LiBeAs (F-43m) by hybrid DFT (HSE06) => atomic volume 13.3 A^3/atom [measured: LiBeAs (P4/nmm): volume = 14.57 Å³/atom (diffraction)]
NiSi3P4 (I-42m) by PET-MAD-S 1.6+D3(BJ) (machine-learned potential) => atomic volume 17.0 A^3/atom [measured: volume = 17.22 Å³/atom (diffraction)]
AuRbS (Pmma, No. 51) by DFT (r2SCAN) => atomic volume 30.6 A^3/atom [measured: AuRbS (Cmcm): volume = 29.63 Å³/atom (diffraction)]
fcc Ca (Fm-3m) by PET-MAD-S 1.6 (machine-learned potential) => atomic volume 43.1 A^3/atom [measured: volume = 43.34 Å³/atom (diffraction)]
NH4GaBr2 (P1, No. 1) by DFT (r2SCAN) => atomic volume 16.9 A^3/atom
cubic perovskite cesium cadmium tribromide (Pm-3m, No. 221) by r2SCAN+rVV10 => atomic volume 33.2 A^3/atom [measured: volume = 30.28 Å³/atom (diffraction)]
Pb3TlF9 (R-3, No. 148) by r2SCAN+rVV10 => atomic volume 15.7 A^3/atom
TaZrYLu (Pmm2, No. 25), -0.75% biaxial strain in the (001) plane by SevenNet-l3i5 (machine-learned potential) => atomic volume 24.6 A^3/atom
MgCd2S3 (Imm2, No. 44) by DFT-PBEsol => atomic volume 24.0 A^3/atom
LiBa2CuH6 (P4/mmm) by hybrid DFT (HSE06) => atomic volume 12.4 A^3/atom
cubic perovskite CsCaF3 (Pm-3m), at 6 GPa by PET-OMat-S (machine-learned potential) => atomic volume 17.4 A^3/atom
W2TiZrN4 (I-4m2, No. 119) by PET-MAD-S 1.6 (machine-learned potential) => atomic volume 10.4 A^3/atom
MoPt (Pmma) by DFT (r2SCAN) => atomic volume 15.1 A^3/atom
SnPdDy (Pnma, No. 62) by DFT (r2SCAN) => atomic volume 21.9 A^3/atom [measured: volume = 21.63 Å³/atom (diffraction)]
AuLi3 (Fm-3m, No. 225) by DFT-PBE => atomic volume 15.6 A^3/atom [measured: volume = 15.64 Å³/atom (diffraction)]
PdLiH (P4/mmm, No. 123) by DFT (r2SCAN) => atomic volume 10.0 A^3/atom
ZnHgSeTe (R3m, No. 160) by DFT (LDA) => atomic volume 27.2 A^3/atom
AuLi2Ge (F-43m, No. 216), at 1.5 GPa by PET-OMat-S (machine-learned potential) => atomic volume 14.9 A^3/atom [measured: AuLi2Ge (F-43m) at ambient pressure: volume = 14.68 Å³/atom (diffraction)]
AgPb (P4/mmm) by TPSS => atomic volume 23.4 A^3/atom
tetrarooseveltite (bismuth orthoarsenate) by DFT-PBE => atomic volume 13.1 A^3/atom [measured: volume = 12.58 Å³/atom (diffraction)]
rhombohedral diantimony tritelluride (R-3m, No. 166) by optB86b-vdW => atomic volume 32.6 A^3/atom [measured: volume = 31.97 Å³/atom (302 K, diffraction)]
CaF2-type cobalt disilicide, -3% uniaxial strain along [001] by optB88-vdW => atomic volume 12.8 A^3/atom [measured: unstrained CoSi2 (Fm-3m): volume = 12.87 Å³/atom (diffraction)]
Ga2Rh3La (P6/mmm, No. 191) by DFT-PBEsol => atomic volume 17.1 A^3/atom
NiNb2 (I4/mcm, No. 140) by DFT (r2SCAN) => atomic volume 15.6 A^3/atom
Ga3Al5 (Cmmm) by DFT (r2SCAN) => atomic volume 16.4 A^3/atom
Be3Rh (P63/mmc, No. 194) by DFT (r2SCAN) => atomic volume 9.3 A^3/atom
CsCl-type CoSc by DFT (r2SCAN) => atomic volume 15.4 A^3/atom [measured: volume = 15.55 Å³/atom (diffraction)]
Na3TlPb4 (I4122) by DFT (r2SCAN) => atomic volume 28.5 A^3/atom
BiPbOF3 (Pmm2, No. 25) by r2SCAN+rVV10 => atomic volume 15.9 A^3/atom
barium diuranate (I4/mmm, No. 139) by r2SCAN+rVV10 => atomic volume 14.4 A^3/atom
NaKSO4 (Ama2, No. 40) by hybrid DFT (HSE06) => atomic volume 15.8 A^3/atom [measured: NaKSO4 (P3m1): volume = 13.96 Å³/atom (diffraction)]
BeSTe4 (I-4, No. 82) by MACE-MPA-0 (machine-learned potential) => atomic volume 29.9 A^3/atom